When LiGaAl2SnAs4 [R3m] (temperature: 300) is calculated with Boltzmann equation in PET-MAD, on a structure that the potential relaxed and DFT didn't, the wave-like tunneling fraction of κ_L at 300 K from the Boltzmann transport equation with a machine learning potential is 0.72 %, the 4-phonon scattering normalised by total scattering for heat-transporting modes at 300 K (phonon Boltzmann equation, MLFF) is 10.6 %, the Λ at κ_cum/κ_L = 0.5 (MLP-based phonon BTE, 300 K) is 62.3 nm, the κ_L along a at 300 K (MLIP, BTE) is 15.02 W/m-K, the lattice thermal conductivity along the b axis at 300 K from the Boltzmann transport equation with a machine-learning potential is 15.02 W/m-K and the κ_L along c at 300 K (MLIP-BTE) is 1.88 W/m-K.

When cubic MgRh2O4 [Fd-3m] (temperature: 300) is calculated with Boltzmann equation in PET-MAD, on a structure that the potential relaxed and DFT didn't, the wave-like tunneling fraction of κ_L at 300 K from the Boltzmann transport equation with a machine learning potential is 1.02 %, the 4-phonon scattering normalised by total scattering for heat-transporting modes at 300 K (phonon Boltzmann equation, MLFF) is 2.7 %, the Λ at κ_cum/κ_L = 0.5 (MLP-based phonon BTE, 300 K) is 178.6 nm, the κ_L along a at 300 K (MLIP, BTE) is 52.58 W/m-K, the lattice thermal conductivity along the b axis at 300 K from the Boltzmann transport equation with a machine-learning potential is 52.58 W/m-K and the κ_L along c at 300 K (MLIP-BTE) is 52.58 W/m-K.

We ran Boltzmann equation in PET-MAD, on a structure that the potential relaxed and DFT didn't on monoclinic PbLa2V2WO12 [C2/c] (temperature: 300) and found that its wave-like tunneling fraction of κ_L at 300 K from the Boltzmann transport equation with a machine learning potential is 43.94 %, its 4-phonon scattering normalised by total scattering for heat-transporting modes at 300 K (phonon Boltzmann equation, MLFF) is 7.7 %, its Λ at κ_cum/κ_L = 0.5 (MLP-based phonon BTE, 300 K) is 4.7 nm, its κ_L along a at 300 K (MLIP, BTE) is 1.24 W/m-K, its lattice thermal conductivity along the b axis at 300 K from the Boltzmann transport equation with a machine-learning potential is 0.98 W/m-K and its κ_L along c at 300 K (MLIP-BTE) is 1.35 W/m-K.

We ran Boltzmann equation in PET-MAD, on a structure that the potential relaxed and DFT didn't on B2AsP [P-4m2] (temperature: 300) and found that its wave-like tunneling fraction of κ_L at 300 K from the Boltzmann transport equation with a machine learning potential is 0.04 %, its 4-phonon scattering normalised by total scattering for heat-transporting modes at 300 K (phonon Boltzmann equation, MLFF) is 4.0 %, its Λ at κ_cum/κ_L = 0.5 (MLP-based phonon BTE, 300 K) is 717.0 nm, its κ_L along a at 300 K (MLIP, BTE) is 393.80 W/m-K, its lattice thermal conductivity along the b axis at 300 K from the Boltzmann transport equation with a machine-learning potential is 393.80 W/m-K and its κ_L along c at 300 K (MLIP-BTE) is 303.75 W/m-K.

When rhombohedral MgVO2 [R-3m] (temperature: 300) is calculated with Boltzmann equation in PET-OMat, on a structure that the potential relaxed and DFT didn't, the wave-like tunneling fraction of κ_L at 300 K from the Boltzmann transport equation with a machine learning potential is 0.79 %, the 4-phonon scattering normalised by total scattering for heat-transporting modes at 300 K (phonon Boltzmann equation, MLFF) is 12.4 %, the Λ at κ_cum/κ_L = 0.5 (MLP-based phonon BTE, 300 K) is 20.9 nm, the κ_L along a at 300 K (MLIP, BTE) is 26.13 W/m-K, the lattice thermal conductivity along the b axis at 300 K from the Boltzmann transport equation with a machine-learning potential is 26.13 W/m-K and the κ_L along c at 300 K (MLIP-BTE) is 20.25 W/m-K.

When CaZn2P2 (P-3m1) is measured, the thermal conductivity is 3.3 W/(m K) (295 K, experimental lattice thermal conductivity). We ran Boltzmann equation in PET-MAD, on a structure that the potential relaxed and DFT didn't on trigonal CaZn2P2 [P-3m1] (temperature: 300) and found that its wave-like tunneling fraction of κ_L at 300 K from the Boltzmann transport equation with a machine learning potential is 1.87 %, its 4-phonon scattering normalised by total scattering for heat-transporting modes at 300 K (phonon Boltzmann equation, MLFF) is 7.4 %, its Λ at κ_cum/κ_L = 0.5 (MLP-based phonon BTE, 300 K) is 40.7 nm, its κ_L along a at 300 K (MLIP, BTE) is 7.23 W/m-K, its lattice thermal conductivity along the b axis at 300 K from the Boltzmann transport equation with a machine-learning potential is 7.23 W/m-K and its κ_L along c at 300 K (MLIP-BTE) is 5.28 W/m-K.

When triclinic copper(II) orthovanadate [P-1] (temperature: 300) is calculated with Boltzmann equation in PET-OMAD, on a structure that the potential relaxed and DFT didn't, the wave-like tunneling fraction of κ_L at 300 K from the Boltzmann transport equation with a machine learning potential is 16.85 %, the 4-phonon scattering normalised by total scattering for heat-transporting modes at 300 K (phonon Boltzmann equation, MLFF) is 14.2 %, the Λ at κ_cum/κ_L = 0.5 (MLP-based phonon BTE, 300 K) is 23.7 nm, the κ_L along a at 300 K (MLIP, BTE) is 2.96 W/m-K, the lattice thermal conductivity along the b axis at 300 K from the Boltzmann transport equation with a machine-learning potential is 2.32 W/m-K and the κ_L along c at 300 K (MLIP-BTE) is 2.64 W/m-K.

We ran Boltzmann equation in PET-MAD, on a structure that the potential relaxed and DFT didn't on triclinic Tl2Ba2Mg11Sb2F34 [P-1] (temperature: 300) and found that its wave-like tunneling fraction of κ_L at 300 K from the Boltzmann transport equation with a machine learning potential is 55.37 %, its 4-phonon scattering normalised by total scattering for heat-transporting modes at 300 K (phonon Boltzmann equation, MLFF) is 7.1 %, its Λ at κ_cum/κ_L = 0.5 (MLP-based phonon BTE, 300 K) is 6.9 nm, its κ_L along a at 300 K (MLIP, BTE) is 1.33 W/m-K, its lattice thermal conductivity along the b axis at 300 K from the Boltzmann transport equation with a machine-learning potential is 1.22 W/m-K and its κ_L along c at 300 K (MLIP-BTE) is 1.20 W/m-K.